bcc molybdenum (Mo), -0.8% biaxial strain parallel to (111) / PBEsol+DMFT / Sommerfeld coefficient γ: 1.514 mJ/(mol K²) [experiment: unstrained Mo (Im-3m): Sommerfeld coefficient = 1.83 mJ/(mol K²)]
La6As3Te2Se (C2/m, no. 12) / r2SCAN+rVV10 / convex hull distance ΔE_hull: 10 meV/atom / crystal binding energy relative to isolated atoms: 5.49 eV per atom / N(E_F): 0.42 per eV per atom / γ_bare: 11.8 mJ/(mol K²) / calculated density: 6.29 g/cm3 / formation energy per atom including spin-orbit coupling: -1.962 eV per atom
HfIr3 (Pm-3m, no. 221) / DFT-r2SCAN / vibrational contribution to the entropy at 50 K: 12.4 J/(mol K) / vibrational contribution to the entropy at 100 K: 49.2 J/(mol K) / vibrational contribution to the entropy at 200 K: 106.8 J/(mol K) / vibrational contribution to the entropy at 298 K: 144.4 J/(mol K) / vibrational contribution to the entropy at 600 K: 212.8 J/(mol K) / vibrational contribution to the entropy at 1000 K: 263.6 J/(mol K)
TiRhAs (P-62m, no. 189) / PBEsol+DMFT / Sommerfeld coefficient γ: 3.756 mJ/(mol K²)
Pd2TiAl (P4/mmm, no. 123) / DFT-r2SCAN / convex hull distance ΔE_hull: 20 meV/atom / crystal binding energy relative to isolated atoms: 4.87 eV per atom / N(E_F): 0.49 per eV per atom / γ_bare: 4.64 mJ/(mol K²) / calculated density: 8.05 g/cm3
Tm3Ru (Pnma, no. 62) / DFT-r2SCAN / convex hull distance ΔE_hull: 0.0 meV/atom / N(E_F): 0.54 per eV per atom / γ_bare: 5.08 mJ/(mol K²) / calculated density: 10.14 g/cm3
Chevrel-phase NaMo6Se8 / DFT-r2SCAN / convex hull distance ΔE_hull: 20 meV/atom / crystal binding energy relative to isolated atoms: 4.38 eV per atom / N(E_F): 0.58 per eV per atom / γ_bare: 20.7 mJ/(mol K²) / calculated density: 6.36 g/cm3
Y2AlSn (Amm2, no. 38) / DFT-r2SCAN / convex hull distance ΔE_hull: 54 meV/atom / crystal binding energy relative to isolated atoms: 4.48 eV per atom / N(E_F): 0.64 per eV per atom / γ_bare: 6.00 mJ/(mol K²) / calculated density: 5.09 g/cm3 / formation energy per atom including spin-orbit coupling: -0.712 eV per atom
LiBa2Pb6 (Fm-3m, no. 225) / DFT-r2SCAN / convex hull distance ΔE_hull: 11 meV/atom / crystal binding energy relative to isolated atoms: 3.00 eV per atom / N(E_F): 0.30 per eV per atom / γ_bare: 6.39 mJ/(mol K²) / calculated density: 8.69 g/cm3 / formation energy per atom including spin-orbit coupling: -0.536 eV per atom
La3Ir4Ga2 (C2/m, no. 12) / DFT-r2SCAN / convex hull distance ΔE_hull: 78 meV/atom / crystal binding energy relative to isolated atoms: 5.86 eV per atom / N(E_F): 0.58 per eV per atom / γ_bare: 12.33 mJ/(mol K²) / calculated density: 11.36 g/cm3 / formation energy per atom including spin-orbit coupling: -0.738 eV per atom
La4FeSi (P-1) / DFT-r2SCAN / convex hull distance ΔE_hull: 104 meV/atom / crystal binding energy relative to isolated atoms: 4.37 eV per atom / N(E_F): 0.93 per eV per atom / γ_bare: 13.20 mJ/(mol K²) / calculated density: 6.00 g/cm3
scandium orthoaluminate (ScAlO3) (P2_1/m, no. 11) / PET-OMAD-S (machine-learned potential) / minimum optical phonon frequency ω_min at the Γ point (imaginary modes negative): 123.7 cm⁻¹ / orientation-averaged linear thermal expansion coefficient α_L(300 K): 4.851 ×10⁻⁶ K⁻¹ / Grüneisen constant γ at 300 K: 0.881 / Cp (300 K): 88.65 J/(mol K) / standard entropy at 298.15 K: 72.80 J/(mol K) [experiment: ScAlO3 (Pnma): linear thermal expansion coefficient = 9 10⁻⁶/K (283 to 1373 K, high-temperature X-ray powder diffraction)]